According to PBEsol, hafnium monosilicide (HfSi) (#225) has an orientation-averaged linear thermal expansion coefficient αL(300 K) of 7.028 ×10⁻⁶ K⁻¹, a mode-averaged Grüneisen parameter at T = 300 K of 1.349, a heat capacity Cp at 300 K of 45.10 J/(mol K) and a standard entropy at 298.15 K of 58.30 J/(mol K).

At the PET-OMAD-S (machine-learned potential) level, magnesia (MgO) shows an orientation-averaged linear thermal expansion coefficient αL(300 K) of 10.98 ×10⁻⁶ K⁻¹, a mode-averaged Grüneisen parameter at T = 300 K of 1.610, a heat capacity Cp at 300 K of 37.92 J/(mol K) and a standard entropy at 298.15 K of 27.68 J/(mol K). In the lab, MgO (Fm-3m) shows a linear thermal expansion coefficient of 13.8 10⁻⁶/K (cubic, single crystal, 298 to 573 K), a Grüneisen parameter of 1.523 (periclase), a heat capacity of 37.2 J/(mol K) (298 K, microcrystal) and a standard entropy of 6.4 cal/(mol K) (298 K, low-temperature heat capacity).

According to PBEsol, A15 V3Pd (#223) has an orientation-averaged linear thermal expansion coefficient αL(300 K) of 7.437 ×10⁻⁶ K⁻¹, a mode-averaged Grüneisen parameter at T = 300 K of 1.618, a heat capacity Cp at 300 K of 97.16 J/(mol K) and a standard entropy at 298.15 K of 117.28 J/(mol K).

According to PBEsol, hexagonal molybdenum monophosphide (MoP) has an orientation-averaged linear thermal expansion coefficient αL(300 K) of 5.212 ×10⁻⁶ K⁻¹, a mode-averaged Grüneisen parameter at T = 300 K of 1.464, a heat capacity Cp at 300 K of 42.76 J/(mol K) and a standard entropy at 298.15 K of 41.04 J/(mol K).

At the r²SCAN level, ordered SiTe1.5S0.5 (#5) shows an orientation-averaged linear thermal expansion coefficient αL(300 K) of 10.37 ×10⁻⁶ K⁻¹, a mode-averaged Grüneisen parameter at T = 300 K of 0.481, a heat capacity Cp at 300 K of 67.62 J/(mol K) and a standard entropy at 298.15 K of 106.74 J/(mol K).

At the r²SCAN level, ordered CdAs0.75P1.25 (#3) shows an orientation-averaged linear thermal expansion coefficient αL(300 K) of 8.470 ×10⁻⁶ K⁻¹, a mode-averaged Grüneisen parameter at T = 300 K of 0.760, a heat capacity Cp at 300 K of 68.49 J/(mol K) and a standard entropy at 298.15 K of 99.75 J/(mol K).

At the PBEsol level, tetragonal platinum monosulfide (PtS) shows an orientation-averaged linear thermal expansion coefficient αL(300 K) of 3.356 ×10⁻⁶ K⁻¹, a mode-averaged Grüneisen parameter at T = 300 K of 0.714, a heat capacity Cp at 300 K of 43.16 J/(mol K) and a standard entropy at 298.15 K of 56.32 J/(mol K). Experimentally, it has a heat capacity of 43.4 J/(mol K) (cooperite (B17), 298 K) and a standard entropy of 55.06 J/(mol K) (298 K).

According to PBEsol, MgCdSe2 (P-4m2) has an orientation-averaged linear thermal expansion coefficient αL(300 K) of 4.057 ×10⁻⁶ K⁻¹, a mode-averaged Grüneisen parameter at T = 300 K of 0.422, a heat capacity Cp at 300 K of 94.28 J/(mol K) and a standard entropy at 298.15 K of 152.48 J/(mol K).

According to PBEsol, intermetallic RuIrGa2 (#123) has an orientation-averaged linear thermal expansion coefficient αL(300 K) of 9.944 ×10⁻⁶ K⁻¹, a mode-averaged Grüneisen parameter at T = 300 K of 2.441, a heat capacity Cp at 300 K of 97.36 J/(mol K) and a standard entropy at 298.15 K of 133.20 J/(mol K).

According to PET-OMAD-S (machine-learned potential), tantalum diphosphide (TaP2) (#2) has an orientation-averaged linear thermal expansion coefficient αL(300 K) of 4.799 ×10⁻⁶ K⁻¹, a mode-averaged Grüneisen parameter at T = 300 K of 0.988, a heat capacity Cp at 300 K of 65.37 J/(mol K) and a standard entropy at 298.15 K of 70.41 J/(mol K).

According to PBEsol, B2 YZn has an orientation-averaged linear thermal expansion coefficient αL(300 K) of 12.15 ×10⁻⁶ K⁻¹, a mode-averaged Grüneisen parameter at T = 300 K of 1.271, a heat capacity Cp at 300 K of 50.64 J/(mol K) and a standard entropy at 298.15 K of 84.08 J/(mol K).

According to r²SCAN, face-centered cubic metallic lead (Pb) has an orientation-averaged linear thermal expansion coefficient αL(300 K) of 30.64 ×10⁻⁶ K⁻¹, a mode-averaged Grüneisen parameter at T = 300 K of 3.046, a heat capacity Cp at 300 K of 27.30 J/(mol K) and a standard entropy at 298.15 K of 66.23 J/(mol K). In experiments on it, the linear thermal expansion coefficient is 28.8 10⁻⁶/K (293 K, 99+% purity), the Grüneisen parameter is 2.63 (adiabatic decompression), the heat capacity is 26.7 J/(mol K) (fcc, 293 K) and the standard entropy is 64.81 J/(mol K) (298.15 K).

According to PET-OMAD-S (machine-learned potential), KYTe2 (R-3m) has an orientation-averaged linear thermal expansion coefficient αL(300 K) of 19.52 ×10⁻⁶ K⁻¹, a mode-averaged Grüneisen parameter at T = 300 K of 1.427, a heat capacity Cp at 300 K of 99.96 J/(mol K) and a standard entropy at 298.15 K of 177.48 J/(mol K).

According to r²SCAN, YCu (Pm-3m) has an orientation-averaged linear thermal expansion coefficient αL(300 K) of 13.09 ×10⁻⁶ K⁻¹, a mode-averaged Grüneisen parameter at T = 300 K of 1.483, a heat capacity Cp at 300 K of 50.30 J/(mol K) and a standard entropy at 298.15 K of 85.96 J/(mol K).

At the PBEsol level, yttrium bismuth vanadium oxide (YBiV2O8) (#119) shows an orientation-averaged linear thermal expansion coefficient αL(300 K) of 4.727 ×10⁻⁶ K⁻¹, a CTE perpendicular to c at 300 K of 2.588 ×10⁻⁶ K⁻¹, an αc at 300 K of 9.004 ×10⁻⁶ K⁻¹, a mode-averaged Grüneisen parameter at T = 300 K of 0.778, a heat capacity Cp at 300 K of 228.8 J/(mol K) and a standard entropy at 298.15 K of 258.0 J/(mol K).

According to r²SCAN, intermetallic PdIn2 (#225) has an orientation-averaged linear thermal expansion coefficient αL(300 K) of 14.10 ×10⁻⁶ K⁻¹, a mode-averaged Grüneisen parameter at T = 300 K of 2.036, a heat capacity Cp at 300 K of 75.54 J/(mol K) and a standard entropy at 298.15 K of 128.34 J/(mol K).

According to r²SCAN, zirconium tin oxide (Zr3SnO8) (#71) has an orientation-averaged linear thermal expansion coefficient αL(300 K) of 2.942 ×10⁻⁶ K⁻¹, a mode-averaged Grüneisen parameter at T = 300 K of 0.735, a heat capacity Cp at 300 K of 230.2 J/(mol K) and a standard entropy at 298.15 K of 221.2 J/(mol K).

At the r²SCAN level, ReOs (Pmma) shows an orientation-averaged linear thermal expansion coefficient αL(300 K) of 4.985 ×10⁻⁶ K⁻¹, a mode-averaged Grüneisen parameter at T = 300 K of 2.235, a heat capacity Cp at 300 K of 48.94 J/(mol K) and a standard entropy at 298.15 K of 67.64 J/(mol K).

At the PBEsol level, intermetallic MoNi4 (#87) shows an orientation-averaged linear thermal expansion coefficient αL(300 K) of 8.909 ×10⁻⁶ K⁻¹, a mode-averaged Grüneisen parameter at T = 300 K of 1.923, a heat capacity Cp at 300 K of 120.00 J/(mol K) and a standard entropy at 298.15 K of 139.50 J/(mol K).

According to r²SCAN, 2H delafossite YCuO2 has an orientation-averaged linear thermal expansion coefficient αL(300 K) of 1.937 ×10⁻⁶ K⁻¹, a CTE perpendicular to c at 300 K of 2.914 ×10⁻⁶ K⁻¹, an αc at 300 K of -0.018 ×10⁻⁶ K⁻¹, a mode-averaged Grüneisen parameter at T = 300 K of 0.328, a heat capacity Cp at 300 K of 81.08 J/(mol K) and a standard entropy at 298.15 K of 98.08 J/(mol K).

According to PET-OMAD-S (machine-learned potential), Rb4H3Cl (#221) has an orientation-averaged linear thermal expansion coefficient αL(300 K) of 32.85 ×10⁻⁶ K⁻¹, a mode-averaged Grüneisen parameter at T = 300 K of 1.028, a heat capacity Cp at 300 K of 177.52 J/(mol K) and a standard entropy at 298.15 K of 301.84 J/(mol K).

According to PBEsol, zircon-type LuPO4 (I41/amd) has an orientation-averaged linear thermal expansion coefficient αL(300 K) of 4.536 ×10⁻⁶ K⁻¹, a CTE perpendicular to c at 300 K of 4.167 ×10⁻⁶ K⁻¹, an αc at 300 K of 5.274 ×10⁻⁶ K⁻¹, a mode-averaged Grüneisen parameter at T = 300 K of 0.860, a heat capacity Cp at 300 K of 100.98 J/(mol K) and a standard entropy at 298.15 K of 99.42 J/(mol K). Experiment gives it a linear thermal expansion coefficient of 6.2 10⁻⁶/K (zircon, 293 to 1273 K, dilatometer), a linear thermal expansion coefficient of 6 10⁻⁶/K (in the basal plane, 298 to 1273 K, high-temperature powder XRD), a linear thermal expansion coefficient of 7.2 10⁻⁶/K (along c, 298 to 1273 K, high-temperature powder XRD), a heat capacity of 99.72 J/(mol K) (298.15 K, fit to adiabatic and drop calorimetry) and a standard entropy of 99.72 J/(mol K) (298.15 K, adiabatic calorimetry).

At the PET-OMAD-S (machine-learned potential) level, ordered GaAs0.25P0.75 (#8) shows an orientation-averaged linear thermal expansion coefficient αL(300 K) of 4.686 ×10⁻⁶ K⁻¹, a mode-averaged Grüneisen parameter at T = 300 K of 0.588, a heat capacity Cp at 300 K of 44.80 J/(mol K) and a standard entropy at 298.15 K of 58.16 J/(mol K).

According to PET-OMAD-S (machine-learned potential), lanthanum yttrium selenide (LaYSe2) (#123) has an orientation-averaged linear thermal expansion coefficient αL(300 K) of 15.56 ×10⁻⁶ K⁻¹, a mode-averaged Grüneisen parameter at T = 300 K of 2.310, a heat capacity Cp at 300 K of 99.36 J/(mol K) and a standard entropy at 298.15 K of 156.88 J/(mol K).